Simulation summary

ScCrO3 in R-3, double counting: following, kelvin: 600 by PBEsol+DMFT at 600 K, paramagnetic → DMFT band gap in the paramagnetic phase 3.0 eV, largest screened local moment along one axis from paramagnetic DMFT 2.9 μ_B, largest single-axis instantaneous local moment from dynamical mean-field theory 3.07 μ_B
Ba₂CaNiPd in C2/m, No. 12 by DFT-r2SCAN → formation energy -0.23 eV/atom
sodium metasilicate in Cmc2₁, No. 36 by r2SCANh → volume 12.7 Å3/atom; vs experimental value: volume = 12.58 Å³/atom (diffraction)
CaIn₂P₂ in P6₃/mmc, No. 194 by DFT-r2SCAN → bulk modulus K 60 GPa
Na₂BeB₆ in P4/mmm, No. 123 by DFT-PBE → D_calc 1.80 g/cm^3, E_compound − E_competing phases 122 meV/atom, crystal binding energy relative to isolated atoms 4.75 eV/atom, DOS at the Fermi level 0.07 per eV per atom
ZnTe doped to 10^17.62 cm⁻³ with phosphorus and grown at 1000 °C in 10^0 bar of hydrogen with the anion chemical potential a fraction 0.31 of the way from the anion-poor to the anion-rich limit by VASP (PBEsol) (remark: in holes, at the solubility limit) → log10 of the doping limit in cm⁻³ 20.28
ZnNiGe₂O₆ in C2/c, No. 15 by r2SCAN+U → D_calc 5.54 g/cm^3, E_compound − E_competing phases 46 meV/atom
LiTaWO₆ in R3, No. 146 by r2SCAN, of the electrons alone, at long wavelengths → real part of the refractive index 2.258, linear birefringence 0.023
K₂Ag₂Cd in R3̄m, No. 166 by DFT-r2SCAN → signed spin polarisation of the current (majority +, minority −) 0.0 %
Ca₃MgS₄ in Pm3̄m, No. 221 by PET-OMAD-S (machine-learned potential) → volume 21.2 Å3/atom
Zr₂InC MAX phase in P6₃/mmc, No. 194 by DFT-r2SCAN → phonon-limited resistivity at 300 K along the most conductive direction (r2SCAN) 11.35 uOhm cm, resistivity anisotropy ρ_max/ρ_min (r2SCAN) 5.58, phonon contribution to the resistivity at 77 K (Ziman formula, r2SCAN meta-GGA) 2.12 uOhm cm, phonon-limited temperature coefficient of resistivity α (r2SCAN, 300 K) 0.392 % per K, τ_Drude (300 K, r2SCAN) 21.3 fs, plasma energy ħω_p (r2SCAN) 3.84 eV
RuGaAl in P4/nmm, No. 129 by DFT-r2SCAN → net magnetic moment μ 0.00 μB/atom
lithium hexahydroaluminate in R3̄, No. 148, uniaxially strained by +1% along [0001] by DFT-PBEsol → εs 9.3
ScNi₄B in P6/mmm, No. 191 by DFT-r2SCAN → formation energy -0.45 eV/atom
Bi2Te in P4/nmm by DFT-HSE06 → calculated band gap Eg 0.00 eV
NbFeRu₂ in P4/mmm, No. 123 by DFT-r2SCAN → volume 14.6 Å3/atom
erbium oxyfluoride in P4/nmm, No. 129 by DFT-r2SCAN (remark: 4f moments left out) → net magnetic moment μ 0.00 μB/atom
WS3 in Pm-3m by DFT-PBE → mean density of states in a window of roughly ±0.2 eV centred on EF 0.667 states/eV per atom, mean Fermi velocity ⟨vF⟩ 5.029 10⁵ m/s, G_VRH 40.34 GPa, Hill Young's modulus EH 106.1 GPa, elastic stiffness constant C11 220.3 GPa, elastic stiffness constant C12 33.05 GPa
disodium oxide in Fm3̄m, No. 225 by PET-OMAD-S (machine-learned potential) (remark: without LO-TO splitting) → highest optical phonon frequency at Γ 274 cm-1
Ba₂Lu₂O₅ in Pmma, No. 51 by DFT-HSE06 → net magnetic moment μ 0.00 μB/atom
antiperovskite Cr₃PtN, (111) in-plane biaxial strain of +3.6%, no out-of-plane cell relaxation by DFT-PBEsol (remark: doubtful) → strain-induced change in total energy 54.58 meV/atom, average in-plane stress (tensile positive) 20.50 GPa
cubic aluminum antimonide, uniaxially strained by -1.5% along [110] by DFT-PBE → strain-induced change in total energy 1.674 meV/atom, stress along the uniaxial loading direction (positive for tension) -1.173 GPa
zinc-blende ZnSe in F4̄3m, No. 216, 1.5 GPa by GW (G0W0@PBE) → calculated direct band gap 2.228 eV; vs experimental value: ZnSe (F-43m) at ambient pressure: band gap = 2.82 eV
W₂CoNi in Pmmm, No. 47 by SevenNet-0 (machine-learned potential) → volume 13.3 Å3/atom